Computed values

At the LDA level, chalcopyrite CuBS$_{2}$ (uniaxial [110] strain of +0.5%) shows a cell volume per atom of 13 Å3/atom.
At the HSE level, ordered In$_{0.2}$Al$_{0.8}$P (No. 160) (pressurized to 4.5 GPa) shows a cell volume per atom of 20 Å3/atom.
At the WC level, MgHg$_{2}$Te$_{3}$ (No. 9) shows a cell volume per atom of 35 Å3/atom.
At the r²SCAN level, TiCu$_{2}$P$_{2}$ (No. 194) shows a cell volume per atom of 14 Å3/atom.
At the r²SCAN+rVV10 level, BaAlGe (No. 187) shows a cell volume per atom of 28 Å3/atom.
According to r²SCAN, PtZn2Ge (P63/mmc) has a cell volume per atom of 16 Å3/atom.
At the r²SCAN level, La$_{8}$CoRuPd$_{2}$ (No. 10) shows a cell volume per atom of 33 Å3/atom.
At the r²SCAN level, Y2W2Ge2C (C2/m) shows a cell volume per atom of 18 Å3/atom.
According to vdW-DF-cx, Li$_{2}$ZnBr$_{3}$Cl (No. 8) has a cell volume per atom of 26 Å3/atom.
At the r²SCAN level, Cr8GaGe3C4 (P-6m2) shows a cell volume per atom of 12 Å3/atom.
According to r²SCAN, Ce$_{3}$AlVS$_{7}$ (No. 173) has a cell volume per atom of 22 Å3/atom.
At the r²SCAN+D3(BJ) level, nitrogen dioxide (No. 2) (pressurized to 4.5 GPa) shows a cell volume per atom of 11 Å3/atom. In experiments on NO2 (P21/c) at ambient pressure, the volume is 13.54 Å³/atom (228 K, diffraction).
At the r²SCAN+rVV10 level, Na$_{2}$TlRuCl$_{8}$ (No. 10) shows a cell volume per atom of 24 Å3/atom.
At the r²SCAN+rVV10 level, Ba$_{2}$PmInS$_{5}$ (No. 36) shows a cell volume per atom of 27 Å3/atom.
At the r²SCAN level, Mg5Ga (Amm2) shows a cell volume per atom of 21 Å3/atom.
According to r²SCAN, chromium phosphide (No. 194) has a cell volume per atom of 12 Å3/atom. In the lab, CrP (Pnma) shows a volume of 12.47 Å³/atom (diffraction).
At the rev-vdW-DF2 level, Li2SO4·H2O (P21) shows a cell volume per atom of 10 Å3/atom. When Li2SO4·H2O (P21) is measured, the volume is 10.33 Å³/atom (diffraction).
According to r²SCAN, BaPd2InSn (P4/nmm) has a cell volume per atom of 25 Å3/atom.
According to r²SCAN, Zr$_{2}$VCu$_{3}$ (No. 166) has a cell volume per atom of 16 Å3/atom.
According to PET-OMAD-S (machine-learned potential), BaCaH2N2 (I41md) has a cell volume per atom of 14 Å3/atom.
At the HISS level, ZrFe$_{4}$Au (No. 216) (ε$_{biax}$ = -1.5% in the (001) plane) shows a cell volume per atom of 15 Å3/atom.
At the r²SCAN+U level, LiMn$_{2}$P$_{3}$O$_{10}$ (No. 11) shows a cell volume per atom of 11 Å3/atom.
According to GGA-PBEsol, ScTiTaWC$_{4}$ (No. 160) has a cell volume per atom of 11 Å3/atom.
At the r²SCAN+rVV10 level, LiPaBr$_{5}$ (No. 15) shows a cell volume per atom of 35 Å3/atom.